According to r2SCAN, InLa5S8 in I-4, No. 82 has an elastic modulus c11 of 119 GPa, an elastic modulus c12 of 34.8 GPa, an elastic modulus c13 of 39.8 GPa, an elastic modulus c33 of 131 GPa, an elastic modulus c44 of 27.5 GPa and an elastic modulus c66 of 17.7 GPa.
According to r2SCAN, VFe14Ga in Cmmm has an atomic volume of 12 Å3/atom.
According to r2SCAN, AuRhTi2 in I4/mmm, No. 139 has a magnitude of ms(Ti) with SOC of 0.60 μB.
According to r²SCAN + spin-orbit coupling, electrons in the conduction band of Ti2Ca2BaH14 in I4/mmm, No. 139 has a thermopower at 600 K for a doping level of 1e+18 cm⁻³ of -598 μV K⁻¹, a thermopower at 600 K for a doping level of 1e+19 cm⁻³ of -401 μV K⁻¹, a thermopower at 600 K for a doping level of 1e+20 cm⁻³ of -211 μV K⁻¹ and a thermopower at 600 K for a doping level of 1e+21 cm⁻³ of -67 μV K⁻¹.
According to r2SCAN, TiSi2N4 in Fd-3m has an atomic volume of 9 Å3/atom.
According to LDA, PbSr4Se5 in I4/m, No. 87 has a ΔEf of -1.8 eV per atom.
According to r²SCAN+rVV10, HfSi2(010) (Cmcm) on a CdS(100) (F-43m) substrate (remark: this method failed a lab check: work of separation) has an interface separation energy of 2.10 J m⁻².
At the PET-MAD-S 1.6 (machine-learned potential) level, PbRaSO6 in P312, No. 149 (remark: without LO-TO splitting) shows a highest phonon wavenumber at q = 0 (without LO–TO splitting) of 692 cm-1.
At the r2SCAN level, Ga2CaSb2O7 in R32, No. 155 shows a lowest zone-centre optic mode frequency (negative when imaginary) of 39.84 cm-1, a ⟨ε∞⟩ of 3.587, a n_avg (long-wavelength limit, mean over directions) of 1.894 and a birefringence n∥ − n⊥ relative to the optic axis of -0.159.
At the r2SCAN level, AlPt2 in Pnma, No. 62 (nonmagnetic calculation) shows an atomic volume of 15 Å3/atom.
At the Boltzmann equation in r²SCAN+U level, Ag2Mg2FeP3O12 in C2/c, No. 15 (temperature: 300) (remark: without scattering by spins) shows a mean phonon thermal conductivity κph at 300 K calculated using r2SCAN with a Hubbard U correction of 1.74 W/m·K, a κ_lat along the lowest-conductivity axis (T = 300 K, BTE, r²SCAN+U) of 1.22 W/m·K and a κ_lat anisotropy ratio (max/min) at 300 K from BTE calculations using r2SCAN with a Hubbard U correction of 1.73.
At the r²SCAN+rVV10 with HSE06 band edges level, In substituting for Cd (In(Cd)) in SnCdCuAgSe4 in I-4, No. 82 (under the most favorable growth conditions for the defect) shows a formation energy (charge +1, Fermi level at VBM) of -0.22 eV and a formation energy (charge 0, Fermi level at VBM) of 0.38 eV.
At the r²SCAN+rVV10 level, GdK2P2S7 in C2, No. 5 shows a calculated energy gap of 2.4 eV.
At the PET-OMAD-S (machine-learned potential) level, ordered Cs0.5K0.25Rb0.25Mg0.5Cd0.5Sb in Fmm2, No. 42 shows an atomic volume of 34 Å3/atom.
At the r²SCAN + spin-orbit coupling level, mobile holes (h⁺) in ordered AlSb0.125As0.875 in F-43m, No. 216 shows a peak thermoelectric power factor per relaxation time at 300 K of 6.6 ×10¹⁰ W/(m K² s), a peak thermoelectric power factor per relaxation time at 600 K of 23 ×10¹⁰ W/(m K² s) and a peak thermoelectric power factor per relaxation time at 900 K of 40 ×10¹⁰ W/(m K² s).
At the r²SCAN+rVV10 level, ordered BaSe1.5S0.5 in P1, No. 1 shows an average Ba vibrational frequency ωav of 87 cm-1, an average Se vibrational frequency ωav of 121 cm-1 and an average S vibrational frequency ωav of 192 cm-1.
At the r²SCAN+rVV10 with HSE06 band edges level, C substituting for P (C(P)) in NaP15 in P-1, No. 2 (Wyckoff position 2i (0.02, 0.44, 0.34)) shows a number of unpaired electrons in the 0 charge state of 1 and a number of unpaired electrons in the -1 charge state of 0.00.
According to DD-RSH-CAM, antisite Lu on the Ba sublattice (Lu(Ba)) in Lu2BaO4 in Pnma, No. 62 (remark: further charges may be stable) has a zero-phonon energy for hole capture at a centre of charge 0 of 5.51 eV, a Franck–Condon shift for hole capture at charge 0 of 1.21 eV, an average phonon energy ⟨ħω⟩ for hole trapping at a defect of charge 0 of 43 meV, a Huang–Rhys factor (lower bound) for hole capture in the 0 charge state of 28.0, a classical nonradiative hole-trapping barrier (defect charge 0 before capture) of 3.81 eV and a peak emission energy Eem for hole capture at charge 0 (if radiative) of 4.30 eV.
According to r²SCAN + spin-orbit coupling, MnH2C6O4S in C2/c, No. 15 has an anisotropy constant K of 0.062 MJ/m³ and a magnetocrystalline anisotropy energy of 0.065 meV per magnetic atom.
At the r²SCAN+U+rVV10 level, MnTlCl4 in Cccm, No. 66 shows a c-axis electron effective mass of 1.8 mₑ.
According to PBEsol, SnInTi in Cmcm, No. 63 has a ΔEf of -0.2 eV per atom.
At the HSE06 level, zincblende HgSe in F-43m, No. 216 shows a K0 of 51 GPa. Experimentally, it has a bulk modulus of 50 GPa.
At the r2SCAN level, Zn2Mg2Ba in C2/m, No. 12 shows a ΔEf of -0.1 eV per atom.
At the r2SCAN level, Lu6Si4O17 in P2/c, No. 13 shows a static relative permittivity of 10.
At the r2SCAN level, Sr2SiO4 in Fddd shows a highest polar longitudinal optical phonon frequency of 969 cm-1.
At the HSE06 level, OsLiNaCl6 in P-31c, No. 163 shows a calculated direct gap Eg^dir of 1.56 eV.
At the r2SCAN level, Cu4PdSb in F-43m, No. 216 (shear strain of +3.38% between the [001] and [110] directions) shows a lowest zone-centre optic mode frequency (negative when imaginary) of 32.80 cm-1.
At the r2SCAN level, CaAg2InF8 in P2/m shows a mean combined spin moment of each Ag atom and the polarization it induces of 0.50 μB.
At the r²SCAN+U+rVV10 level, LiTl3Co2Cl8 in P-3m1 shows a θCW of -12 K.
According to r²SCAN+rVV10, the interface between W(110) and YAlO3(001) (orthorhombic perovskite structure) (remark: this method failed a lab check: a work of adhesion's change between two substrates) has a work of interfacial separation per unit area of 1.95 J m⁻², a work of adhesion Wad (at most 2γ_metal) of 1.95 J m⁻² and a Young's contact angle of 120 degrees.
According to PBEsol, SnCdO3 in R-3, No. 148 (same cell size and shape as MgSnO3) has a K0 of 230 GPa. Experiment gives unstrained SnCdO3 (phase not stated) a bulk modulus of 185 GPa.
At the r²SCAN+rVV10 level, FrGeAt3 in R3m, No. 160 shows an in-plane (ab) electron effective mass of 0.34 mₑ and a c-axis electron effective mass of 0.14 mₑ.